DFT results

cesium hexaiodohafnate [Fm-3m]; r2SCAN meta-GGA; volume 45.6 Å³/atom [expt.: volume 43.46 Å³/atom (diffraction)]
KTl$_3$Mn$_2$Cl$_9$ [P-3m1]; r2SCAN+U+rVV10; spin polarisation of current 100 %
SrGa$_2$Si$_2$O$_8$ [C2/c], lithium-for-strontium substitution; r2SCAN with HSE06 band edges (remark: further charges may be stable); unpaired electrons (charge 0) 1; unpaired electrons (charge -1) 0.00
Cd$_3$HgSe$_2$Te$_2$ [P3m1]; WC; calculated band gap 0.00 eV
ZrRuRhGa [F-43m], +1.12% [110]/[001] shear strain; SevenNet-l3i5 (machine-learned potential); energy relative to the unstrained cell 0.314 meV/atom; shear stress 0.565 GPa
Bi4Se5S [C2/m]; r2SCAN+rVV10; nearest neighbours (Bi–Se) 2.67 Å; nearest neighbours (Bi–S) 2.94 Å
LaNiGa3 [Cmmm], (010) surface; RPBE; adsorption energy of H by RPBE -0.14 eV; adsorption energy of OH by RPBE -0.38 eV; adsorption energy of H less that of OH by RPBE 0.24 eV
Ba2BiInO6 [Pn-3]; r2SCAN meta-GGA; volume 15.2 Å³/atom
BaCaGa$_4$O$_8$ [Imm2], vacancy on the gallium sublattice, optimal growth conditions for forming the defect; r2SCAN with HSE06 band edges; formation energy with Fermi level at valence band top (charge +3) 1.27 eV; formation energy with Fermi level at valence band top (charge +2) 1.82 eV; formation energy with Fermi level at valence band top (charge +1) 3.02 eV; formation energy with Fermi level at valence band top (charge 0) 5.39 eV; formation energy with Fermi level at valence band top (charge -1) 7.48 eV; formation energy with Fermi level at valence band top (charge -2) 10.32 eV
CoPt$_3$ [R-3m]; PET-OMat-S (machine-learned potential); lowest optical phonon at the zone centre (negative if imaginary) 52.40 cm⁻¹
chalcopyrite BeSiAs2 [I-42d]; r2SCAN meta-GGA; shear modulus 64 GPa; Young's modulus 153 GPa
HgC$_4$N$_3$H$_5$Cl$_2$ [P2$_1$/m], holes; r2SCAN + spin-orbit coupling; highest power factor over relaxation time (300 K) 15 ×10¹⁰ W/(m K² s); highest power factor over relaxation time (600 K) 31 ×10¹⁰ W/(m K² s); highest power factor over relaxation time (900 K) 37 ×10¹⁰ W/(m K² s)
Cu2ZnO4 [Fd-3m], (311) surface, ending in Cu over 3 O, from the bulk band edges; r2SCAN meta-GGA; surface ionization energy 6.29 eV
Ag$_2$Zn$_3$F$_8$ [C2/m], silver-on-zinc antisite, Wyckoff site 4h, x = 0, y = 0.26, z = 0.5; r2SCAN with HSE06 band edges; unpaired electrons (charge +1) 2; unpaired electrons (charge 0) 1; unpaired electrons (charge -1) 0.00
Zn(AsF$_6$)F [Imma]; HSE06 hybrid DFT; calculated least direct gap 6.34 eV; calculated band gap with spin-orbit coupling 6.33 eV
FeCoB$_2$ [Amm2]; DFT-LDA; magnetic moment 0.14 μB/atom